Computed values

With r2SCAN, we obtain for Mn2SnTe4 (space group Cmmm) (remark: not the ground state) a volume of 28 Å³ per atom.
Calculations on TaNi3 (space group P21/m) with r2SCAN yield a volume of 12 Å³ per atom. As measured, TaNi3 (Pmmn) has a volume of 12.22 Å³/atom (diffraction).
With r2SCAN, we obtain for HfZr2Ir3 intermetallic (space group Immm, orthorhombic) a volume of 18 Å³ per atom.
Calculations on Ti2RuNiBi2 intermetallic (space group I-42d, tetragonal) with r²SCAN+SOC yield a volume of 19 Å³ per atom.
Calculations on the strontium zinc oxide SrZn2O3 (space group Imm2, orthorhombic) with r2SCAN yield a volume of 13 Å³ per atom.
Calculations on the magnesium lutetium aluminum oxide MgLuAlO4 (space group Imma, orthorhombic) with MACE-MPA-0 (machine-learned potential) yield a volume of 12 Å³ per atom.
Calculations on Sr2Pb2YCu3O8 (space group Pmna, orthorhombic) with r2SCAN yield a volume of 14 Å³ per atom.
With r2SCAN, we obtain for the calcium titanium platinum silicide Ca2TiPt4Si3 (space group P-4m2, tetragonal) a volume of 18 Å³ per atom.